BaCr₂Nb₂O₁₁ [#5] / r2SCAN+U shifted to the HSE06 gap / static index of refraction (electronic only): 2.16 / optical dielectric constant: 4.66 / RI at 589 nm: 2.46 / long-wavelength refractive-index anisotropy: 0.025 / 589 nm birefringence: 0.046 / direct optical absorption onset E_onset at 1 μm⁻¹: 2.24 eV
Mg₁₆FeAl₁₂ [#160] / DFT-r2SCAN / shortest Mg–Fe bond length: 2.61 Å / shortest Al–Al bond length: 2.62 Å / shortest Mg–Al bond length: 2.86 Å / shortest Mg–Mg bond length: 2.97 Å
Ba₄PuNb₃O₁₂ [#229] / r2SCAN+U / magnetic moment per atom: 0.00 Bohr magnetons per atom
CdZn3Te4 [P-43m], Co on Zn's site / r2SCAN+rVV10 with HSE06 band edges / zero-phonon line (ZPL) for hole capture at q = -1: 1.38 eV / Franck–Condon shift for hole capture at charge -1: 0.16 eV / avg. phonon energy (h⁺ capture at q = -1): 16 meV / Huang–Rhys factor S (lower bound, hole capture, q = -1): 9.9 / classical hole capture barrier from the configuration coordinate diagram (initial charge -1): 2.34 eV / free-to-bound emission peak (radiative hole capture, initial q = -1): 1.22 eV
MnHfV2O6 [P1] / r2SCAN+U / shear modulus: 75.0 GPa / Young's modulus of elasticity: 199 GPa / lateral contraction ratio ν: 0.32 / volumetric mass density: 6.48 g/cc / bulk modulus under hydrostatic loading: 187 GPa / universal elastic anisotropy (AU): 0.06
MgScPdCu [#216] / DFT-r2SCAN / formation energy per atom: -0.52 eV atom⁻¹
Cu₄Au [#87] / DFT-r2SCAN / interband ε2 at 0.5 eV: 68 / interband ε2 at 0.75 eV: 15 / interband ε2 at 1 eV: 6.0 / interband ε2 at 1.25 eV: 2.9 / interband ε2 at 1.5 eV: 1.8 / interband ε2 at 2 eV: 8.4
Ca₂Sc₂CBi₂ [#139] / DFT-r2SCAN / scandium 3d occupation number per atom: 1.8 / carbon 2p occupation number per atom: 3.7 / mean energy of the filled carbon 2p states measured from the Fermi level: -2.29 eV / bismuth 6s occupation number per atom: 1.7 / mean energy of the filled bismuth 6s states measured from the Fermi level: -11.31 eV / bismuth 6p occupation number per atom: 4.5
La₅Si₃C [#193] / DFT-r2SCAN / principal component of the electric field gradient at the silicon site: 3.93 ×10²¹ V/m² / EFG asymmetry (Si): 0.19 / principal component of the electric field gradient at the carbon site: -0.85 ×10²¹ V/m² / EFG asymmetry (C): 0.00
Mg₇NiO₈ [#123], temperature: 300, grain: 20 / r2SCAN+U / four-phonon contribution to the total scattering rate of heat-carrying phonons at 300 K (BTE, r2SCAN+U): 6.1 % / mean free path at which the normalized cumulative κph reaches 0.5 at 300 K in r²SCAN+U BTE calculations: 74.6 nm
CoSc₂IrO₈ [#65], 600 K / r2SCAN+U / a-axis phonon thermal conductivity κph: 4.9 W/(m·K) / lattice thermal conductivity κl in the b direction: 4.1 W/(m·K) / κph ∥ c: 4.5 W/(m·K)
NdAgPb [#186] / DFT-HSE06 / intrinsic carrier concentration ni at T = 300 K: 2.6e+20 per cm³ / intrinsic carrier concentration ni at T = 600 K: 2.8e+20 per cm³ / intrinsic carrier concentration ni at T = 900 K: 3.3e+20 per cm³
Sr₃Nb₃Mo₄S₁₄F₃ [#1], compare: mixture / RPBE against the same mixture relaxed again / RPBE reaction energy for formation from the competing phases: 34 meV/atom
Sc₂InB₂ [#65] / DFT-r2SCAN / average interband ε₂ between 800 and 2500 nm: 21
BaAgAuBi₂ [#11] / r2SCAN+rVV10 / average volume per atom: 28.5 Å^3/atom
RbKPaBr₆ [#163] / r2SCAN+rVV10 shifted to the HSE06 gap / static index of refraction (electronic only): 1.64 / optical dielectric constant: 2.70 / RI at 589 nm: 1.67 / long-wavelength refractive-index anisotropy: 0.008 / 589 nm birefringence: 0.009 / Abbe number: 39
CsBaMoF₆ [#74] / r2SCAN+U / Mo atomic magnetic moment μ(Mo): 1.72 μ_B
Ca₃Ag₂Ge₂ [#57] / DFT-r2SCAN / principal component of the electric field gradient at the silver site: 19.4 ×10²¹ V/m² / EFG asymmetry (Ag): 0.26
NaSn2VCl8 [P2/m] / r2SCAN+U+rVV10 / convex hull distance ΔE_hull: 62 meV/atom / volumetric mass density: 3.14 g/cc / ΔHf (incl. SOC): -1.363 eV atom⁻¹
Sr₂CaAsN [#123] / r2SCAN+rVV10 / average volume per atom: 24.4 Å^3/atom
C13H11IN2O4S [P-1] / r2SCAN+rVV10 / convex hull distance ΔE_hull: 372 meV/atom / E_coh per atom: 4.86 eV atom⁻¹ / volumetric mass density: 2.01 g/cc / ΔHf (incl. SOC): -0.123 eV atom⁻¹
T-yttrium tantalate [#88] / DFT-r2SCAN / average volume per atom: 12.3 Å^3/atom; vs expt.: YTaO4 (P2/c): volume = 12.21 Å³/atom (diffraction)
cadmium selenide [#223], temperature: 300 / Boltzmann equation in r2SCAN / average κL at 300 K (BTE, r2SCAN): 1.71 W/(m·K) / worst-direction phonon thermal conductivity kph at 300 K (Boltzmann transport, r2SCAN): 1.71 W/(m·K) / lattice thermal conductivity anisotropy ratio κ_max/κ_min at 300 K (BTE, r2SCAN): 1.00 / mode-averaged phonon linewidth normalized by frequency at 300 K with the r2SCAN meta-GGA: 3.6 % / off-diagonal share of the lattice thermal conductivity at 300 K from r2SCAN Boltzmann transport: 9.93 %; vs expt.: CdSe (P63mc): thermal conductivity = 9 W/(m K) (295 K)
ordered In₀.₂₅Ga₀.₇₅P₀.₈₇₅As₀.₁₂₅ [#8], Va_Ga[0] defect (site 2 of 4), 32-atom cell, μi = μi(pure element) / r2SCAN+D3(BJ) / E_form: 4.13 eV
Cd₅Hg₂Te₇ [#160] / DFT-r2SCAN / harmonic average of the effective mass of holes over crystal directions: 0.117 m_e
Mn [Pm-3n] / optB88-vdW / electronic density of states near the Fermi level (within about 0.4 eV): 1.693 states/eV per atom
TlGaMo₂O₈ [#164] / r2SCAN shifted to the HSE06 gap / static index of refraction (electronic only): 1.95 / optical dielectric constant: 3.81 / RI at 589 nm: 2.00 / long-wavelength refractive-index anisotropy: 0.030 / 589 nm birefringence: 0.029 / Abbe number: 27
Mn₂Al₃Si₃O₁₁(OH)₃ [#11] / DFT-r2SCAN / a: 8.642 Å / lattice constant b: 5.744 Å / unit-cell edge length c: 9.680 Å / β: 109.19 degrees
MgPt2Au8 [C2/m] / DFT-r2SCAN / reflectivity for light of wavelength 450 nm: 53 % / reflectivity for light of wavelength 550 nm: 59 % / reflectivity for light of wavelength 633 nm: 63 % / reflectivity for light of wavelength 650 nm: 63 %
D023-vanadium trialuminide [#139] / DFT-r2SCAN / principal component of the electric field gradient at the vanadium site: -2.03 ×10²¹ V/m² / EFG asymmetry (V): 0.00 / V quadrupolar coupling constant CQ (absolute value): 2.55 MHz / max. NQR freq. (V): 0.547 MHz
LaCu₁₀In [#47], Pt_Cu defect (site 3 of 5), 1 in every 20 substituted / vdW-DF2 (remark: doubtful: it includes the strain energy of another functional's geometry) / energy of substitution: -0.91 eV
YPd₂Sn₂ [#139] / SCAN / electronic density of states near the Fermi level (within about 0.2 eV): 0.492 states/eV per atom